Task: estimate the r²SCAN+rVV10 result for Cs2SnIBr5 (space group I4mm).
Answer: nearest neighbours (Sn–Br) 2.62 Å, nearest neighbours (Sn–I) 2.83 Å and nearest neighbours (Cs–Br) 3.86 Å

Q: What does r2SCAN give for Ag2Au3Zn8 (space group C2/m)?
A: The width of hyperbolic range is 0.00 eV and the mean interband ε2 from 800 to 2500 nm is 47.

Task: estimate the r2SCAN result for PbYO (space group P4/nmm, No. 129).
Answer: shear modulus 32 GPa and Young's modulus 84 GPa

Q: What does vdW-DF-cx give for PtInGa (space group P4/nmm, No. 129)?
A: The theoretical band gap is 0.00 eV.

Q: What does r²SCAN + SOC give for holes in Sr₆HfO₈ (space group Fm3̄m, No. 225)?
A: The Seebeck coefficient at 300 K (doping 1e+18 per cm³) is 791 μV/K, the Seebeck coefficient at 300 K (doping 1e+19 per cm³) is 593 μV/K, the Seebeck coefficient at 300 K (doping 1e+20 per cm³) is 395 μV/K and the Seebeck coefficient at 300 K (doping 1e+21 per cm³) is 199 μV/K.

Q: What does r2SCAN give for AmPd₂ (space group Fd3̄m, No. 227)?
A: The net magnetic moment is 2.34 μB per atom.

Q: What does r²SCAN+rVV10 give for C₁₄H₂₂CoN₄O₁₀ (space group P1̄, No. 2)?
A: The elastic constant (C11) is 21.4 GPa, the elastic constant (C12) is 14.3 GPa, the elastic constant (C13) is 11.9 GPa, the elastic constant (C22) is 40.2 GPa, the elastic constant (C23) is 13.4 GPa and the elastic constant (C33) is 37.8 GPa.

Task: estimate the r²SCAN+rVV10 with HSE06 band edges result for P21/c Co2Al9(001) on R-3m CuFeO2(01-12) (remark: this method failed a lab check: a barrier's change between two metals on one substrate).
Answer: electron barrier 0.713 eV and hole barrier 1.00 eV

Task: estimate the HSE06+BSE result for Mg₂HfTiO₆ (space group R3, No. 146) (+1.5% uniaxial strain along [0001], other dimensions held).
Answer: binding energy of the lowest direct exciton 1.204 eV, energy of the lowest bright exciton 4.384 eV and refractive index at 589 nm with excitons 2.182

Task: estimate the BEEF-vdW result for terbium phosphate (TbPO₄) (space group I4₁/amd, No. 141).
Answer: formation energy -3.04 eV per atom
When it is measured, the formation enthalpy is -1969 kJ/mol (powder, 298.15 K, oxide-melt solution calorimetry).

Q: What does r2SCAN give for La₆Ti₂O₅S₈ (space group P2₁/m, No. 11)?
A: The mean electron effective mass is 3.20 electron masses.

Task: estimate the r²SCAN+rVV10 result for 1L Bi₂Se₃ in contact with WSi₂(110) (remark: the sheet didn't stay whole).
Answer: unrelaxed work of separation 1.19 J/m², spacing 2.52 Å and work function of the contact 4.32 eV

Task: estimate the r²SCAN+rVV10 result for ThICl (space group P2₁/m, No. 11).
Answer: field gradient's asymmetry (Cl) 0.25

Task: estimate the r2SCAN result for PtZn₈ (space group I4/mmm, No. 139).
Answer: states at the Fermi level 0.22 per eV per atom

Q: What does r²SCAN+rVV10 with HSE06 band edges give for a WSSe/MoS₂ heterobilayer (remark: this method failed a lab check: barrier for holes)?
A: The hole barrier from the lower sheet into the upper is -0.980 eV.

Q: What does r²SCAN+rVV10 give for C₁₉H₁₅N₃OS (space group P2₁, No. 4)?
A: The formation energy is 0.00 eV per atom.

Q: What does PBEsol give for RbMgCuTe₂ (space group I4̄m2, No. 119) (+3% uniaxial strain along [110])?
A: The mean electron effective mass is 0.16 electron masses.

Q: What does HSE06 give for AgTeF₆ (space group Fm3̄m, No. 225)?
A: The Poisson's ratio (Hill average) is 0.376.

Q: What does r²SCAN+rVV10 give for BaPt4Sb6 (space group C2/c)?
A: The nearest neighbours (Pt–Sb) is 2.60 Å and the nearest neighbours (Ba–Pt) is 3.16 Å.

Task: estimate the r²SCAN+rVV10 result for Fr₂AgPS₄ (space group P1̄, No. 2).
Answer: mean Bader charge (Fr) 0.83 e, mean Bader charge (Ag) 0.39 e, mean Bader charge (P) 1.54 e and mean Bader charge (S) -0.90 e

Task: estimate the Boltzmann equation in the hybrid HSE06 result for Ni2V4O9 (space group Cc) (temperature: 300) (remark: without scattering by spins).
Answer: mean lattice thermal conductivity at 300 K by the Boltzmann equation in HSE06 8.53 W/(m K), lattice thermal conductivity in its worst direction at 300 K by the Boltzmann equation in HSE06 7.20 W/(m K) and ratio of the best direction's lattice thermal conductivity to the worst's at 300 K by the Boltzmann equation in HSE06 1.34

Task: estimate the r2SCAN result for the (110) surface of VMo (space group Pm-3m) (12.9 Å film).
Answer: work function 4.70 eV

Task: estimate the r2SCAN result for SrHg2 (space group Imma).
Answer: states at the Fermi level 0.57 per eV per atom

Q: What does SevenNet-l3i5+D3(BJ) (machine-learned potential) give for In₆NP₄As (space group R3, No. 146)?
A: The elastic constant C44 is 23.59 GPa, the Poisson's ratio (Hill average) is 0.302, the Vickers hardness (empirical estimate) is 4.071 GPa, the longitudinal speed of sound in a polycrystal is 4.252 km/s, the transverse speed of sound in a polycrystal is 2.266 km/s and the elastic Debye temperature is 262.1 K.

Q: What does r²SCAN+rVV10 give for SrAl2Te4 (space group I422)?
A: The distance to the next valence band is 0.01 eV.

Task: estimate the r2SCAN result for CsCu₂Se₂ (space group I4/mmm, No. 139).
Answer: theoretical band gap 0.00 eV

Q: What does r2SCAN give for Tl2Sb2SeS3 (space group P-1)?
A: The volume is 29.7 Å³ per atom.

Q: What does HSE06 give for LiCd₂InTe₄ (space group I4̄2m, No. 121)?
A: The formation energy is -0.69 eV per atom.

Q: What does PET-OMat-S (machine-learned potential) give for LaCu2GeSi (space group I4mm)?
A: The bulk modulus is 99 GPa.

Task: estimate the r2SCAN result for CuZnO(AsO₄) (space group Pnnm, No. 58).
Answer: volume 13.3 Å³ per atom

Q: What does r2SCAN give for NaBa2SrTi2Ta2O12 (space group R-3m)?
A: The largest atomic moment is 0.25 μB, the magnetisation is 0.00 T, the size of the spin polarisation at Fermi level is 0.00 % and the lead of parallel spins over the best other order is -9 meV per magnetic atom.

Q: What does RPBE give for Y₂Co₁₅Ga₂(0001) (space group R3̄m, No. 166) (slab: large)?
A: The adsorption energy of H by RPBE is -0.63 eV, the adsorption energy of N by RPBE is -1.50 eV and the adsorption energy of H less that of N by RPBE is 0.86 eV.